r2SCAN+rVV10 run on orthorhombic BiBrS [Pnma, no. 62] finished: crystal density = 6.28 g cm⁻³, energy relative to the most stable decomposition products = 30 meV/atom, cohesive energy (E_coh) = 2.99 eV atom⁻¹ [experiment: density = 6.83 g/cm³ (298 K, X-ray)]
r²SCAN run on Ti [Fm-3m], at 8 GPa finished: electron-phonon coupling constant λ = 1.133, electronic MFP λ_e (T = 300 K) = 1.777 nm [experiment: Ti (P63/mmc) at ambient pressure: electron–phonon coupling constant = 0.38 (empirical, from tunnelling, Tc and specific heat)]
r²SCAN run on CrO2 [Pnma] finished: site magnetic moment (max.) = 1.80 μB, saturation magnetic polarisation J_s = 0.75 T, magnitude of the spin polarisation P at the Fermi energy = 100 %, FM stabilisation energy against the most favourable competing order = 54 meV per magnetic atom [experiment: CrO2 (P42/mnm): saturation magnetisation = 0.647 T (298 K)]
LDA run on Ga6Te3Se2S, sheet, +1% biaxial strain in its plane (remark: doubtful) finished: CBM depth below vacuum = 4.4 eV
r²SCAN run on trigonal Ga3Li2Ni [P-3m1, no. 164] finished: crystal density = 5.95 g cm⁻³, energy relative to the most stable decomposition products = 96 meV/atom, cohesive energy (E_coh) = 3.01 eV atom⁻¹, D(E_F) = 0.33 per eV per atom
HSE06 run on monoclinic F8Hg3Nb2O2 [Cm, no. 8] finished: calculated minimum direct energy gap = 2.16 eV
PET-MAD-S 1.6 (machine-learned potential) run on hexagonal PTa [P-62m, no. 189] finished: Voigt–Reuss–Hill shear modulus = 51.27 GPa, Young's modulus E in the Hill approximation = 137.4 GPa, c11 = 180.5 GPa, c12 = 126.5 GPa, c13 = 108.9 GPa, c33 = 240.4 GPa
GGA-PBEsol run on rhombohedral GaN4ScY2 [R-3m, no. 166] finished: lowest ω_opt(Γ) (< 0 if imaginary) = 79.04 cm⁻¹, relative permittivity ε_r (electronic contribution, averaged over directions) = 10.39, isotropically averaged refractive index n(λ → ∞) = 3.223
r2SCAN+D4 run on orthorhombic IrPTe [Pmn21, no. 31] finished: net magnetic moment μ = 0.0 μB per atom
r²SCAN run on monoclinic Ag44O15 [P2/m, no. 10] finished: E_form = -0.1 eV atom⁻¹
GGA-PBEsol run on rhombohedral CNNaO [R3m, no. 160], +1.5% equibiaxial strain in (0001) finished: lowest ω_opt(Γ) (< 0 if imaginary) = 109.9 cm⁻¹
GGA-PBE run on orthorhombic I [Cmce, no. 64] finished: E_form = 0.0 eV atom⁻¹
r²SCAN run on rhombohedral Sb3Sn2Te2 [R-3m, no. 166] finished: cell volume per atom = 31 Å^3/atom
LDA run on tetragonal HIK2 [P4/mmm, no. 123] finished: cell volume per atom = 34 Å^3/atom
GGA-PBEsol run on cubic Cu3Pt [Pm-3m, no. 221], under 4.5 GPa pressure finished: cell volume per atom = 12 Å^3/atom
r²SCAN run on cubic Hg7Pm [Fm-3m, no. 225] finished: crystal density = 12.56 g cm⁻³, D(E_F) = 0.843 per eV per atom
SevenNet-0 (machine-learned potential) run on HfVB2 [P4/mmm] finished: incompressibility = 207 GPa
r²SCAN run on hexagonal C3LaN3 [P63/m, no. 176] finished: cell volume per atom = 20 Å^3/atom
r2SCAN+rVV10, for the best-conducting or the mean polarisation run on orthorhombic CaPtSn [Pnma, no. 62] (remark: above a zero of ε1 at 2.36 eV that is too damped to count) finished: first plasmon energy E_p (best-conducting or mean polarisation) = 13.11 eV
r²SCAN run on orthorhombic PtYZn2 [Pnma, no. 62] finished: net magnetic moment μ = 0.0 μB per atom
r2SCAN+rVV10 run on orthorhombic GeK2O2 [P212121, no. 19] finished: crystal density = 3.21 g cm⁻³, energy relative to the most stable decomposition products = 49 meV/atom, cohesive energy (E_coh) = 3.95 eV atom⁻¹
PBE+D3(BJ) run on trigonal H2O6P2Zr [P-3m1, no. 164], sheet, 2L finished: cleavage energy E_cl = 0.3 J m-2
GGA-PBEsol run on MgRh4Al3 [Im-3m] finished: cell volume per atom = 13 Å^3/atom
rev-vdW-DF2 run on tetragonal BeF4Sn [P4/n, no. 85] finished: calculated energy gap of a single layer in vacuum = 5.21 eV
r2SCAN with the coupling to phonons run on antiperovskite CInTi3 finished: r2SCAN Sommerfeld coefficient = 9.39 mJ/(mol K²)
DD-RSH-CAM with spin-orbit coupling run on monoclinic Br6InSb [C2, no. 5] finished: offset of the lowest direct gap above the band gap calculated with DD-RSH-CAM = 0.44 eV
r²SCAN run on KScO2 [R-3m] finished: cell volume per atom = 14 Å^3/atom
r²SCAN run on LiMn2AsS [P4/nmm] finished: crystal density = 3.91 g cm⁻³, cohesive energy (E_coh) = 3.60 eV atom⁻¹
GGA-PBEsol run on elpasolite Cs2F6NaY [Fm-3m, no. 225] finished: incompressibility = 37 GPa
GGA-PBEsol run on delafossite CuAlO2 [R-3m], at 2 GPa finished: length of lattice vector a = 2.837 angstrom, unit cell dimension c = 16.90 angstrom, crystal density = 5.182 g cm⁻³, mean distance to the closest neighbouring atom = 1.863 angstrom, shortest Cu nearest-neighbour distance = 1.851 angstrom, first-shell Cu bond distance (max.) = 1.851 angstrom [experiment: CuAlO2 (R-3m) at ambient pressure: a = 2.856, c = 16.94 Å (295 K, powder X-ray diffraction); CuAlO2 (rhombohedral, R-3m) at ambient pressure: density = 5.104 g/cm³ (X-ray)]
PET-OMAD-S (machine-learned potential) run on HT-CoLiO2 finished: cell volume per atom = 8 Å^3/atom [experiment: volume = 8.04 Å³/atom (298 K, diffraction)]
GGA-PBE run on hexagonal CdF5Lu [P63/mmc, no. 194] finished: cell volume per atom = 14 Å^3/atom